Computed values

Crystal; Space group; System; Method; Average volume per atom [Å³ per atom]; experimental value
La3BO3N2; Pnma; -; DFT (r2SCAN); 14.4; -
zinc metagermanate; P-1; -; DFT (r2SCAN); 13.6; -
GeSbSe; C2/m; -; r²SCAN+rVV10; 28.3; -
Pd3PtGe2; Ibam; -; DFT (r2SCAN); 15.7; -
CaCdZn3Se5; Imm2; -; DFT (PBEsol); 25.6; -
Ta2RuPt; I4/mmm; -; DFT (r2SCAN); 15.9; -
BaAg2Sn2; C2/m; -; DFT (r2SCAN); 27.0; BaAg2Sn2 (I4/mmm): volume 26.26 Å³/atom (diffraction)
CaYSe2; R-3m; -; r²SCAN+rVV10; 24.4; -
Ba2CeTaO5N; I4mm; -; hybrid DFT (HSE06); 15.6; -
Ga3PAs2; C2/m; C2/m order with 50% unlike pairs; PET-OMat-S (machine-learned potential); 18.8; -
Ti2PSb; P63/mmc; -2% uniaxial strain along [11-20]; hybrid DFT (HSE06); 17.5; -
Co2NiSi3P6; C2; at 8 GPa; DFT (PBEsol); 15.1; -
Ba8RhP3I4; R-3m; -; r²SCAN+rVV10; 39.1; -
calcium orthostannate; Pbam; +1% biaxial strain in the (100) plane; rigid-ion Morse (force field); 13.3; unstrained Ca2SnO4 (Pbam): volume 13.02 Å³/atom (diffraction)
MgHfSb2F12; P3; -; rev-vdW-DF2; 15.8; -
full-Heusler Fe2NbGa; Fm-3m; -; DFT (r2SCAN); 13.5; -
Fe3Ni8; C2/m; -; DFT (r2SCAN); 10.9; -
Ta3MoC4; Pm-3m; -; DFT (r2SCAN); 11.0; -
La6PdIn3; P21/m; -; DFT (r2SCAN); 30.6; -
RbKCdO2; I4mm; -; DFT (r2SCAN); 23.0; -
NaHg(SO4)F; C2/c; -; DFT (r2SCAN); 13.9; -
seleninyl fluoride; P21/m; -; optB86b-vdW; 15.7; SeOF2 (Pca21): volume 16.44 Å³/atom (diffraction)
BaSr3Pd; Pc; -; r²SCAN+rVV10; 47.5; -
Na3Cd2PdO6; C2/m; -; DFT (r2SCAN); 12.2; -